{"formula": "Pd", "sg": "Fm-3m", "xc": "LDA", "volume [Å³/atom]": 14, "experimental value": "volume 14.71 Å³/atom (diffraction)"}
{"formula": "GaTe (gallium telluride)", "sg": "R3m, No. 160", "case": "sheet, 4 monolayers", "xc": "PET-OMat-S+D3(BJ) (machine-learned potential)", "cleavage energy [J/m2]": 0.3}
{"formula": "UFeSi", "sg": "Pnma, No. 62", "xc": "r²SCAN", "volume [Å³/atom]": 17, "experimental value": "volume 16.23 Å³/atom (diffraction)"}
{"formula": "CsNaPdP2", "sg": "Cmcm, No. 63", "xc": "r2SCAN, of the electrons alone, at long wavelengths", "birefringence": 0.886, "refractive index": 2.745}
{"formula": "LuScSe2", "sg": "P4/mmm, No. 123", "xc": "r²SCAN", "volume [Å³/atom]": 21}
{"formula": "Sr2Lu6O11", "sg": "Cmcm, No. 63", "xc": "HSE06", "net moment [μB/atom]": 0.0}
{"formula": "RhAs3 (rhodium triarsenide)", "sg": "Im-3, No. 204", "xc": "a learned potential, quasi-harmonic to first order, on a structure that the potential relaxed and DFT didn't", "mean linear thermal expansion at 300 K by a learned potential [10⁻⁶/K]": 5.9, "mean linear thermal expansion from 300 to 1000 K by a learned potential [10⁻⁶/K]": 6.4, "mean Grüneisen parameter at 300 K by a learned potential": 1.19, "thermal pressure coefficient at 300 K by a learned potential [MPa/K]": 2.40, "thermal expansion along a at 300 K by a learned potential [10⁻⁶/K]": 5.9, "thermal expansion along b at 300 K by a learned potential [10⁻⁶/K]": 5.9}
{"formula": "Na5Li(O2)3", "sg": "R3m", "xc": "r²SCAN", "volume [Å³/atom]": 12}
{"formula": "RaNd2FeO5", "sg": "I4/mcm, No. 140", "xc": "r2SCAN+U", "mass that the first step gives off as O2 [%]": 2.5}
{"formula": "Mg2SnBr6", "sg": "C2/m, No. 12", "case": "sheet, 1L", "xc": "PBE+D3(BJ)", "cleavage energy [J/m2]": 0.2}
{"formula": "Bi3SI7", "sg": "P3m1, No. 156", "xc": "HSE06", "computed least direct gap [eV]": 2.73}
{"formula": "Cs2KYF6", "sg": "P21/c, No. 14", "xc": "r²SCAN", "computed band gap [eV]": 7.6}